## alpha-cristobalite silicon(IV) oxide, +2.25% [001]/[100] shear strain
mBEEF results
calculated smallest direct gap: 6.265 eV
experiment: unstrained SiO2 (P42/mnm): optical gap 8.75 eV (single crystal, 290 K, optical absorption threshold)

## tetragonal strontium acetylide, (110) biaxial strain, ε = -1.2%
vdW-DF-cx results
calculated smallest direct gap: 2.239 eV

## monoclinic C<sub>4</sub>H<sub>8</sub>N<sub>12</sub>Se<sub>6</sub> (space group No. 14)
rVV10 results
remark: doubtful: the gap is so narrow that the bands may be crossed or inverted
calculated smallest direct gap: 0.068 eV

## β-tellurium(VI) oxide
SCAN results
calculated smallest direct gap: 1.904 eV

## rhombohedral ordered Mg<sub>0.75</sub>Hg<sub>0.25</sub>O (space group No. 166)
M06-SX results
calculated smallest direct gap: 3.004 eV

## In2Al4As3P3 (space group P3m1), +0.75% biaxial strain in the (0001) plane
r2SCAN results
calculated smallest direct gap: 1.540 eV

## orthorhombic Ga<sub>2</sub>Al<sub>3</sub>P<sub>3</sub>As<sub>2</sub> (space group No. 44)
HSE06 results
calculated smallest direct gap: 2.237 eV

## triclinic C<sub>4</sub>H<sub>8</sub>N<sub>3</sub>O<sub>4</sub>P (space group No. 1), external pressure of 3 GPa
HSE06+D3 results
calculated smallest direct gap: 4.495 eV

## AgTaCl6 (space group R-3), at 1 GPa
PBEsol results
calculated smallest direct gap: 1.794 eV

## Lu2ZnPtO6 (space group C2/m), on the lattice of La2ZnPtO6
HSE12s results
calculated smallest direct gap: 3.551 eV

## monoclinic BeZn<sub>3</sub>SeTe<sub>3</sub> (space group No. 8)
vdW-DF3-opt1 results
calculated smallest direct gap: 0.980 eV

## monoclinic Al<sub>2</sub>Se<sub>3</sub>S<sub>2</sub> (space group No. 8)
HSE06 results
calculated smallest direct gap: 2.978 eV
Hill shear modulus: 20.40 GPa
isotropic Young's modulus in the Voigt–Reuss–Hill (VRH) scheme: 43.41 GPa
ν<sub>VRH</sub>: 0.064
speed of sound (longitudinal, polycrystalline): 3.537 km/s
polycrystalline transverse sound velocity: 2.414 km/s

## Hf3SiO8 (space group I-42m)
optB88-vdW results
calculated smallest direct gap: 4.818 eV

## La5AgS8 (space group I-4), +1.6% biaxial strain in the (100) plane
r²SCAN0 results
calculated smallest direct gap: 3.697 eV

## tetragonal Na<sub>2</sub>AgAsO<sub>4</sub> (space group No. 82)
r2SCAN results
calculated smallest direct gap: 2.020 eV

## cubic Li<sub>2</sub>MgGe (space group No. 216)
r2SCAN results
remark: doubtful
calculated smallest direct gap: 1.866 eV